{"formula": "Ac2Fe2Ge2C", "sg": "C2/m", "xc": "r2SCAN meta-GGA", "Drude plasma energy ħΩ_p [eV]": 0.92, "r.m.s. Fermi speed [×10⁵ m/s]": 2.61, "electrical resistivity times electron MFP [×10⁻¹⁶ Ω m²]": 160, "minimum plasma energy ħω_p [eV]": 0.76, "maximum Drude plasma frequency [eV]": 1.02, "resistivity × MFP along the best axis [×10⁻¹⁶ Ω m²]": 136}
{"formula": "Hf5NiSn3", "sg": "P63/mcm", "xc": "r2SCAN meta-GGA", "L*": 74, "b* coordinate in CIELAB colour space": -1, "C*ab": 3}
{"formula": "orthorhombic Y2UN3", "sg": "Immm", "xc": "r2SCAN meta-GGA", "modulus of the U atomic spin moment with SO coupling [μ_B]": 1.34}
{"formula": "monoclinic Ba2ZnSbP", "sg": "P21/m", "case": "conduction electrons", "xc": "r2SCAN+SOC", "remark": "The undoped crystal's own electrons and holes change the coefficient by 10 μV/K or more up to 10¹⁸ per cm³ at 600 K and up to 10¹⁹ at 900 K, and the second set's often at heavier doping and lower temperature too. Those values, of which some even have their sign reversed, hang on the gap, and on giving electrons and holes the same relaxation time. r2SCAN usually makes a gap too narrow. HSE06 gives these bands a gap of 0.92 eV", "absolute Seebeck coefficient S(T = 300 K) at doping level N = 1e+18 cm⁻³ [μV/K]": -575, "absolute Seebeck coefficient S(T = 300 K) at doping level N = 1e+19 cm⁻³ [μV/K]": -377, "absolute Seebeck coefficient S(T = 300 K) at doping level N = 1e+20 cm⁻³ [μV/K]": -190, "absolute Seebeck coefficient S(T = 300 K) at doping level N = 1e+21 cm⁻³ [μV/K]": -52}
{"formula": "tetragonal Ca2LaY5Te8", "sg": "P4/mmm", "xc": "r2SCAN+rVV10", "middle principal plasma frequency normalised by the highest": 1, "flat-surface absorptance averaged over the solar spectrum [%]": 52, "light transmittance τv of a layer of thickness 200 nm under daylight illumination [%]": 10, "−ε1/ε2 at 555 nm": 0.00, "reflectance at 555 nm [%]": 7, "reflectance contrast between polarisations at 555 nm [points]": 0}
{"formula": "orthorhombic CuAgIn", "sg": "Ima2", "xc": "r2SCAN meta-GGA", "zz component of the Cu electric-field-gradient tensor in its principal axis system [×10²¹ V/m²]": -3.02, "electric field gradient asymmetry η at the copper nucleus": 0.87, "magnitude of the Cu quadrupole coupling constant [MHz]": 16.1, "highest Cu NQR frequency [MHz]": 8.99, "zz component of the Ag electric-field-gradient tensor in its principal axis system [×10²¹ V/m²]": 4.90, "electric field gradient asymmetry η at the silver nucleus": 0.99}
{"formula": "Bi2Ga4O9", "sg": "Pbam", "xc": "r2SCAN+D4", "computed lowest direct bandgap [eV]": 3.43, "observed": "band gap 2.75 eV (powder)"}
{"formula": "c-In2O3", "case": "defect pair of a germanium substitutional on indium and hydrogen in an interstitial position (Ge(In)–H(i))", "xc": "r2SCAN meta-GGA", "pair binding energy ((Ge(In)-H(i)) (q = +2) formed from Ge(In) (q = +1) + H(i) (q = +1), positive if bound) [eV]": -0.18}
{"formula": "NaLi3Np2S6", "sg": "C2/m", "xc": "r2SCAN meta-GGA", "electron density-of-states effective mass [m_e]": 14, "NC (300 K) [per cm³]": 1.4e+21, "splitting between the lowest CB and the next like-spin CB [eV]": 0.07, "mh* [m_e]": 3.3, "hole density-of-states effective mass [m_e]": 3.5, "NV (300 K) [per cm³]": 1.6e+20}
{"formula": "YCuSnS3", "sg": "P21/m", "xc": "r2SCAN meta-GGA", "average total dielectric constant (electronic + ionic)": 20.7, "average polar phonon energy [meV]": 30, "mean phonon energy [meV]": 21}
{"formula": "tetragonal Cd2ZnSeTe2", "sg": "I-4m2", "xc": "DFT (PBEsol)", "volume per atom [Å³/atom]": 30.0}
{"formula": "monoclinic Te2O5 (100) surface", "sg": "P21", "case": "terminated by O over O", "xc": "r2SCAN meta-GGA", "E_surf [J/m²]": 0.74}